Calculated properties

When Ba<sub>2</sub>Au<sub>3</sub>In<sub>5</sub> [Ibam, no. 72] is calculated with r²SCAN, the mean atomic volume is 27 A^3/atom.
We ran r²SCAN on Y2Cu2Si [C2/c] and found that its mean atomic volume is 19 A^3/atom.
We ran r2SCAN+rVV10 on C<sub>4</sub>H<sub>10</sub>SeSn [P2<sub>1</sub>/c, no. 14] and found that its mean atomic volume is 11 A^3/atom.
When HgIn<sub>2</sub>SnBr<sub>4</sub> [C2/m, no. 12] is calculated with r2SCAN+rVV10, the mean atomic volume is 31 A^3/atom.
When Be<sub>6</sub>SiO<sub>8</sub> [Pmn2<sub>1</sub>, no. 31] is calculated with r²SCAN, the mean atomic volume is 8 A^3/atom.
When Th2BC [Cmcm] is calculated with r²SCAN, the mean atomic volume is 19 A^3/atom.
When Rb2Mo3As3 [P-6m2] is calculated with r2SCAN+rVV10, the mean atomic volume is 26 A^3/atom.
We ran r2SCAN+U on Ba<sub>3</sub>YFe<sub>2</sub>O<sub>9</sub> [P3m1, no. 156] and found that its mean atomic volume is 14 A^3/atom.
When Fe<sub>2</sub>RuGa [F-43m, no. 216] is calculated with r²SCAN, the mean atomic volume is 13 A^3/atom.
We ran PET-MAD-S 1.6 (machine-learned potential) on ordered Al<sub>2</sub>Se<sub>1.5</sub>S<sub>0.5</sub>Te [C2, no. 5] (remark: doubtful: this method may have relaxed the cell to another structure than the given one) and found that its mean atomic volume is 24 A^3/atom.
When SrAuAl<sub>2</sub>Ge [I4mm, no. 107] (at p = 1 GPa) is calculated with PET-MAD-S 1.6 (machine-learned potential), the mean atomic volume is 21 A^3/atom.
When ordered Ta<sub>0.5</sub>Nb<sub>0.5</sub>W<sub>2</sub> [P-1, no. 2] is calculated with PET-OMAD-S (machine-learned potential), the mean atomic volume is 16 A^3/atom.
We ran PBEsol on ordered Ba<sub>0.75</sub>Ca<sub>0.25</sub> [Pm-3m, no. 221] and found that its mean atomic volume is 54 A^3/atom.
When LiNbIrAl [P4<sub>2</sub>22, no. 93] is calculated with optPBE-vdW, the mean atomic volume is 15 A^3/atom.
We ran PBEsol on Zr<sub>5</sub>Mo [Cmmm, no. 65] (at p = 16 GPa) and found that its mean atomic volume is 18 A^3/atom.
When VNi<sub>4</sub>Pt<sub>4</sub> [I4/mmm, no. 139] is calculated with r²SCAN, the mean atomic volume is 13 A^3/atom.
When Cd<sub>4</sub>Hf<sub>3</sub>SnO<sub>12</sub> [P-1, no. 2] is calculated with PBEsol, the mean atomic volume is 12 A^3/atom.
We ran r²SCAN on La<sub>2</sub>Rh<sub>3</sub>PdGe<sub>4</sub> [P-4m2, no. 115] and found that its mean atomic volume is 19 A^3/atom.
When Ti<sub>4</sub>C<sub>2</sub>PSe [P-6m2, no. 187] is calculated with r²SCAN, the mean atomic volume is 13 A^3/atom.
When Mg<sub>3</sub>Ir<sub>5</sub>B<sub>2</sub> [P4/mbm, no. 127] is calculated with r²SCAN, the mean atomic volume is 13 A^3/atom.
When In2Al2PAs3 [P-4m2] (+2% biaxial strain in the (110) plane) is calculated with HSE12, the mean atomic volume is 25 A^3/atom.
When CaLaPd [I4mm] is calculated with r²SCAN, the mean atomic volume is 30 A^3/atom.
We ran r2SCAN+rVV10 on AuSnBi [R-3m, no. 166] and found that its mean atomic volume is 28 A^3/atom.
We ran r²SCAN on Zr<sub>2</sub>TiNi<sub>4</sub>P<sub>4</sub> [Pm, no. 6] and found that its mean atomic volume is 14 A^3/atom.
When CsMgAgO<sub>2</sub> [Cmme, no. 67] is calculated with SevenNet-0 (machine-learned potential), the mean atomic volume is 20 A^3/atom.
When TiW<sub>3</sub> [R-3m, no. 166] is calculated with r²SCAN, the mean atomic volume is 16 A^3/atom.
When dichromium boride [I4/mcm, no. 140] is calculated with PBEsol, the mean atomic volume is 9 A^3/atom. Experiment gives it a volume of 9.67 Å³/atom (diffraction).
When CrCo2Zn [P4/mmm] is calculated with r²SCAN, the mean atomic volume is 12 A^3/atom.
When Pd<sub>5</sub>Zn [Cmmm, no. 65] is calculated with SevenNet-l3i5 (machine-learned potential), the mean atomic volume is 15 A^3/atom.
When KGe<sub>2</sub>H<sub>3</sub>O<sub>5</sub> [P1, no. 1] is calculated with PBEsol, the mean atomic volume is 15 A^3/atom.
When TlYbS<sub>2</sub> [R-3m, no. 166] is calculated with r²SCAN, the mean atomic volume is 25 A^3/atom.
When Ca<sub>2</sub>Pt<sub>4</sub>Zn<sub>3</sub>Ga [P-4m2, no. 115] is calculated with r²SCAN, the mean atomic volume is 18 A^3/atom.